Calculations on Cr$_{2}$Ca$_{6}$O (space group Fm$\bar{3}$m) with GGA-PBEsol (remark: not the ground state) yield a C44 of 25.63 GPa, a largest on-site spin moment of 4.426 Bohr magnetons, an isotropic Poisson ratio (VRH) of 0.289, a longitudinal sound speed in the polycrystalline material of 4.669 km/s, a transverse acoustic velocity v$_{T}$ in polycrystalline form of 2.546 km/s and a Debye temperature from elastic wave velocities of 281.8 K. With r2SCAN+U, we obtain for GeV(BO3)2 (space group R-3) a bulk modulus B of 180 GPa. With DFT-LDA, we obtain for AlBP2 (space group P3m1) (at 3 GPa) a V/N of 15.1 Å³/atom. Calculations on YPt2In7 (space group I4/mmm) with r²SCAN yield a DOS(E$_{F}$) of 0.37 per eV per atom. With r²SCAN, we obtain for AlScN$_{2}$ (space group Pna2$_{1}$) a D$_{calc}$ of 3.43 g cm⁻³, a formation energy ΔE$_{cp}$ relative to the most competing phases of 176 meV/atom and an E$_{coh}$ per atom of 6.03 eV per atom. With SevenNet-l3i5 (machine-learned potential), we obtain for Mg3Hf2 (space group R-3m) a softest optical mode frequency at q = 0 (negative if unstable) of 43.68 cm^-1. With r2SCAN+rVV10, we obtain for La$_{3}$Sb$_{2}$Se (space group Fddd) a mean Bader charge on lanthanum atoms of 1.59 e, a mean Bader charge on antimony atoms of -1.66 e and a mean Bader charge on selenium atoms of -1.44 e. Calculations on Au6Zn5Al (space group C2/m) with r²SCAN yield a L* of 87, a CIE a* of 0.00, a colour coordinate b* of -2 and a CIELAB chroma of 2. With MACE-MPA-0 (machine-learned potential), we obtain for Ag$_{2}$La$_{2}$CaSrS$_{6}$ (space group Pm) a Voigt–Reuss–Hill shear modulus of 26.20 GPa, an E$_{Hill}$ of 67.12 GPa, an isotropic Poisson ratio (VRH) of 0.281, a longitudinal sound speed in the polycrystalline material of 4.356 km/s, a transverse acoustic velocity v$_{T}$ in polycrystalline form of 2.404 km/s and a Debye temperature from elastic wave velocities of 273.3 K. With optB88-vdW, we obtain for zinc-blende GaP (space group F-43m) an isotropic shear modulus of 50.7 GPa, a polycrystalline Young's modulus E of 124 GPa, an isotropic Poisson ratio ν of 0.227, a C11 of 124 GPa, a C12 of 52.2 GPa and a C13 of 52.2 GPa. In the lab, it shows a shear modulus of 58 GPa (zincblende, isotropic polycrystal average), a Young's modulus of 140 GPa, a Poisson's ratio of 0.244 (isotropic average of measured elastic constants), a C11 of 140.5 GPa (zinc blende, 300 K) and a C12 of 62 GPa. With r²SCAN, we obtain for WAl4 (space group Cm) (at 600 K) (remark: metallic, and in good metals electrons carry most of the heat; the lattice part leaves out scattering by electrons, so may be too high) a lattice thermal conductivity κ$_{L}$ in the a direction of 3.1 W/m·K, a phonon thermal conductivity along b of 1.6 W/m·K and a κ$_{lat}$ (c axis) of 2.5 W/m·K. Calculations on VFe4AlSi2 (space group R-3m) with r2SCAN + spin-orbit coupling (remark: The undoped crystal's own electrons and holes change the coefficient by 10 μV/K or more up to 10¹⁸ per cm³ at 600 K and up to 10¹⁹ at 900 K, and the second set's often at heavier doping and lower temperature too. Those values hang on the gap, and on giving electrons and holes the same relaxation time) yield a thermoelectric power of the undoped crystal parallel to the a axis at 600 K of 427 μV K⁻¹, a thermoelectric power of the undoped crystal parallel to the a axis at 900 K of 307 μV K⁻¹, a S$_{c}$ (undoped, 600 K) of 424 μV K⁻¹ and a S$_{c}$ (undoped, 900 K) of 313 μV K⁻¹. Calculations on Bi$_{2}$Au$_{6}$Ba (space group Immm) with r2SCAN+rVV10 yield a DOS(E$_{F}$) of 0.37 per eV per atom. With r²SCAN, we obtain for Ca2Pd4GeSi (space group P-3m1) a palladium 4d occupation number per atom of 9.4, a centroid of the occupied Pd 4d PDOS (E$_{F}$ = 0) of -3.40 eV, a germanium 4s occupation number per atom of 1.5, a centroid of the occupied Ge 4s PDOS (E$_{F}$ = 0) of -9.04 eV, a germanium 4p occupation number per atom of 3.1 and a centroid of the occupied Ge 4p PDOS (E$_{F}$ = 0) of -3.31 eV. With r2SCAN+rVV10, we obtain for a (0001) slab of Sn$_{3}$Zn$_{11}$Ge$_{4}$Sb$_{2}$Te$_{10}$ (space group P3m1) an E$_{surf}$ of 0.50 J/m². Calculations on Rb2Mo2O5(C2O4)2·2H2O (space group P21/c) with r2SCAN+U+rVV10 yield an energy above hull (E$_{hull}$) of 92 meV/atom and a D$_{calc}$ of 3.06 g cm⁻³.